DFT results

crystal & space group & case & method & result & observed \\
\hline
ZnAs₂ & I4₁22, tetragonal & - & r2SCAN, on the structure from r2SCAN+rVV10, of the electrons alone, at long wavelengths & refractive index in r2SCAN 3.814; birefringence in r2SCAN 0.144 & - \\
Ba₃CuO₅ & I4/mcm, tetragonal & - & r²SCAN & density 5.99 g/cm³; cohesive energy 4.77 eV/atom; states at Fermi level 0.32 per eV per atom & - \\
LiI·H₂O & Pmma, orthorhombic & - & r2SCAN+D4 & magnetic moment 0.00 μB/atom & - \\
Li₃CuB₃O₇ & P1̄, triclinic & - & r²SCAN & density 2.80 g/cm³ & - \\
Bi₄S₃Te₃ & - & atomically thin sheet, isotropic in-plane strain of +0.8% & GGA-PBEsol & hole mass (harmonic mean over directions) 0.264 m_e; energy relative to the unstrained cell 0.710 meV/atom; mean in-plane stress, positive in tension 0.626 N/m & - \\
K₂Na₃LiSb₂ & R3m, rhombohedral & - & r2SCAN with spin-orbit coupling & spin splitting at the conduction edge in r2SCAN 0.000 meV; spin splitting at the valence edge in r2SCAN 0.000 meV; split-off energy of the valence edge in r2SCAN 0.547 eV; linear coefficient of the conduction edge's spin splitting in r2SCAN 0.01 eV Å; linear coefficient of the valence edge's spin splitting in r2SCAN 0.00 eV Å & - \\
Ba₂IrH₅ & I4mm, tetragonal & - & r2SCAN with spin-orbit coupling & spin splitting at the valence edge in r2SCAN 44 meV; spin splitting at the conduction edge in r2SCAN 2 meV; valley splitting of the valence edge in r2SCAN 44 meV & - \\
LuSF & P6₃/mmc, hexagonal & - & r²SCAN & density 6.73 g/cm³; energy above competing phases 26 meV/atom; cohesive energy 5.94 eV/atom & density 6.73 g/cm³ (hexagonal β, X-ray density) \\
Ra₃Pd₈ & R3m, rhombohedral & - & r²SCAN & density 10.20 g/cm³; energy above competing phases 52 meV/atom; cohesive energy 3.76 eV/atom; states at Fermi level 0.79 per eV per atom & - \\
PrNiGe & I4₁md, tetragonal & - & GGA-PBEsol & density 7.57 g/cm³; states at Fermi level 0.78 per eV per atom & - \\
2H delafossite CuInO₂ & - & under 2 GPa pressure & GGA-PBE & computed band gap 0.42 eV & - \\
Sr₃B₂N₄ & Pm3̄m, cubic & - & r²SCAN & formation energy -1.28 eV/atom & - \\
D022 TiAl3 & I4/mmm & +1.6% uniaxial strain along [001] & PET-MAD-S 1.6 (machine-learned potential) & lowest optical phonon at the zone centre (negative if imaginary) 197.2 cm⁻¹ & - \\
ZrCuSiP & P4/nmm, tetragonal & - & r2SCAN+rVV10 & density 5.88 g/cm³; energy above competing phases 7 meV/atom; cohesive energy 5.43 eV/atom; states at Fermi level 0.14 per eV per atom & - \\
CdAl2O4 & Fd-3m & on the lattice of ZnAl2O4 & GGA-PBEsol & shear modulus (Hill average) 54.88 GPa; Young's modulus (Hill average) 154.8 GPa; elastic constant C11 323.8 GPa; elastic constant C12 271.8 GPa; elastic constant C44 90.03 GPa & - \\
CaZnSn & P6₃mc, hexagonal & - & r²SCAN & density 5.26 g/cm³; energy above competing phases -59 meV/atom; cohesive energy 2.86 eV/atom; states at Fermi level 0.09 per eV per atom & - \\
rocksalt MgSe & Fm3̄m, cubic & - & r²SCAN & volume 20.5 Å³/atom & - \\
K₂Mn₅Sb₄ & P4̄m2, tetragonal & - & r²SCAN & largest atomic moment 4.38 μB; magnetisation 0.19 T; lead of parallel spins over the best other order -274 meV per magnetic atom & - \\
wurtzite ZnTe & P63mc & - & optB88-vdW & elastic constant C33 90.72 GPa; elastic constant C44 18.29 GPa; Poisson's ratio (Hill average) 0.312; longitudinal speed of sound in a polycrystal 3.736 km/s; transverse speed of sound in a polycrystal 1.951 km/s; elastic Debye temperature 208.8 K & ZnTe (F-43m): Poisson's ratio 0.3, longitudinal speed of sound 3.8 km/s (298 K); ZnTe (zincblende, F-43m): Debye temperature 223 K (from elastic constants, low-temperature limit) \\
NaAl5Ti2O12 & Pbam & - & r²SCAN & magnetic moment 0.00 μB/atom & - \\
tetradymite (Bi2Te2S) & R-3m & - & r2SCAN+D4 & magnetic moment 0.00 μB/atom & - \\
NaTl-type LiAl & - & +3% axial strain along [111] at fixed cross-section & GGA-PBEsol & resistivity at 300 K 30.3 μΩ cm & unstrained LiAl (Fd-3m): resistivity 21 μΩ cm (295 K) \\
HfGeO4 & I-4m2 & - & GGA-PBE & static dielectric constant 13.4 & - \\
BaZnO2 & Pnma & no spin & r²SCAN & formation energy -2.21 eV/atom & - \\
Sc₂AlN₃ & I4/mmm, tetragonal & - & GGA-PBEsol & bulk modulus 218 GPa & - \\
rock-salt BaS & Fm-3m & +1.5% biaxial strain in the (111) plane & GGA-PBEsol & lowest optical phonon at the zone centre (negative if imaginary) 139.3 cm⁻¹; mean lattice thermal conductivity at 300 K 6.677 W/(m K); lattice thermal conductivity across the c axis at 300 K 6.631 W/(m K); lattice thermal conductivity along the c axis at 300 K 6.769 W/(m K); mean lattice thermal conductivity at 300 K with a single isotope of each element 6.706 W/(m K) & - \\
SnAs₂Te₄ & R3̄m, rhombohedral & - & r2SCAN+rVV10 & density 6.32 g/cm³; energy above competing phases 26 meV/atom; cohesive energy 2.86 eV/atom; states at Fermi level 0.07 per eV per atom & - \\
coesite (SiO₂) & - & - & r²SCAN & hole mass in the heaviest direction 9.06 mₑ; holes' distance to the next band at their edge 0.08 eV; electrons' least distance to the next band, among the states near their edge 2.56 eV; holes' least distance to the next band, among the states near their edge 0.04 eV; distance from the electrons' edge to the other spin's 0.00 eV; distance from the holes' edge to the other spin's 0.00 eV & - \\
CdInAlSe₄ & - & atomically thin sheet, fixed CdInAlS₄ cell & HSE06@PBE & computed band gap 1.28 eV & - \\
Zr₂RuN & P6₃/mmc, hexagonal & - & r²SCAN & computed band gap 0.00 eV & - \\
HfSiC₂ & P3m1, trigonal & - & LDA & electron effective mass 0.32 m_e & - \\
B2 YCu & - & - & GGA-PBEsol & density of states within about 0.2 eV of the Fermi level 0.582 states/eV per atom; mean Fermi velocity 5.840 10⁵ m/s; shear modulus (Hill average) 37.83 GPa; Young's modulus (Hill average) 97.61 GPa; elastic constant C11 123.3 GPa; elastic constant C12 54.69 GPa & C11 116 GPa, C12 47.7 GPa \\